Computed values

When BiGaPd₄ (space group Pmna) is calculated with r2SCAN, the average volume per atom is 17 Å³ per atom.
When CuBa (space group Cmcm) is calculated with r2SCAN+SOC (remark: doubtful: it relaxed to a cell whose proportions differ from the given one's by over 8%), the average volume per atom is 35 Å³ per atom.
When Cu(C₂SO₄F₃)₂·4H₂O (space group P-1) is calculated with r2SCAN+U+rVV10, the average volume per atom is 10 Å³ per atom. When it is measured, the volume is 11.55 Å³/atom (293 K, diffraction).
We ran r2SCAN on RuAlNb (space group Pmma) and found that its average volume per atom is 15 Å³ per atom.
When SnPt₆Y₂ (space group C2/m) is calculated with r2SCAN, the average volume per atom is 19 Å³ per atom.
We ran r2SCAN+D3 on δ-TaN (space group Fm-3m) and found that its average volume per atom is 11 Å³ per atom. Experiment gives TaN (P6/mmm) a volume of 11.28 Å³/atom (diffraction).
We ran r2SCAN on Ru₂YBC (space group Cmcm) and found that its average volume per atom is 13 Å³ per atom.
When ordered W₀.₅Mo₀.₅S₂ (space group Cmm2) is calculated with r2SCAN+rVV10, the average volume per atom is 18 Å³ per atom.
We ran r2SCAN on Ga3AlAs4 (space group Pmm2) and found that its average volume per atom is 23 Å³ per atom.
We ran r2SCAN+rVV10 on germanium telluride (GeTe) (space group P6₃mc) (NSP calculation) and found that its average volume per atom is 29 Å³ per atom. In experiments on GeTe (Fm-3m), the volume is 27.27 Å³/atom (diffraction).
When C₂₂H₁₆Cd₂N₆O₈ (space group P-1) is calculated with r2SCAN+rVV10, the average volume per atom is 10 Å³ per atom.
We ran r2SCAN on GaAlAsSb (space group R3m) (-1% biaxial strain in the (0001) plane) and found that its average volume per atom is 26 Å³ per atom.
When NaLiGeF₆ (space group P312) is calculated with HSE06, the average volume per atom is 12 Å³ per atom.
We ran PBEsol on AlCu₃ (space group R-3m) and found that its average volume per atom is 12 Å³ per atom.
We ran PBEsol on CuBiO2 (space group Pma2) and found that its average volume per atom is 16 Å³ per atom.
We ran r2SCAN on SnInAu₆Sc₈ (space group C2/m) and found that its average volume per atom is 20 Å³ per atom.
When AlCo₂La₆ (space group Immm) is calculated with r2SCAN, the average volume per atom is 28 Å³ per atom.
When PdCuSr₂O₅ (space group Cmc2₁) is calculated with r2SCAN+U, the average volume per atom is 13 Å³ per atom.
When CuCoVTiCa (space group R-3m) is calculated with r2SCAN, the average volume per atom is 19 Å³ per atom.
We ran MACE-MPA-0 (machine-learned potential) on ψ-In₂Au₃ (under biaxial strain of +0.8% in the (10-10) plane) and found that its average volume per atom is 22 Å³ per atom.
We ran r2SCAN+rVV10 on TlAu₃Ti₄C₂ (space group P-6m2) and found that its average volume per atom is 15 Å³ per atom.
When HCFC-31 (CH₂ClF) (space group P2₁) (under 1 GPa pressure) is calculated with rVV10, the average volume per atom is 12 Å³ per atom. Experiment gives CH2ClF (P21) at ambient pressure a volume of 13.39 Å³/atom (30 K, diffraction).
When CrZrNb₂ (space group Cmmm) is calculated with HSE06, the average volume per atom is 18 Å³ per atom.
We ran r2SCAN on AuPt₃Ba₂Si₄ (space group P-4m2) and found that its average volume per atom is 20 Å³ per atom.
When BiNaSe₂ (space group R-3m) is calculated with PET-OMat-S (machine-learned potential), the average volume per atom is 28 Å³ per atom.
When Cd₃SeTe₂ (space group I-4m2) is calculated with PBEsol+D3, the average volume per atom is 31 Å³ per atom.
We ran PBEsol on ZnCoRhTa (space group I-4m2) (under 5 GPa pressure) and found that its average volume per atom is 13 Å³ per atom.
When BeZn4S3Te2 (space group R3m) (+1% biaxial strain in the (10-10) plane) is calculated with PBEsol, the average volume per atom is 22 Å³ per atom.
We ran r2SCAN+rVV10 on ZnSr₂Te₃ (space group Pnma) and found that its average volume per atom is 32 Å³ per atom.
We ran r2SCAN on SrIr6Ge3Si (space group P-6m2) and found that its average volume per atom is 16 Å³ per atom.
We ran PBEsol on SnZrHfN (space group P-6m2) and found that its average volume per atom is 17 Å³ per atom.
We ran r2SCAN on Au₄LaCa₃ (space group Im-3m) and found that its average volume per atom is 24 Å³ per atom.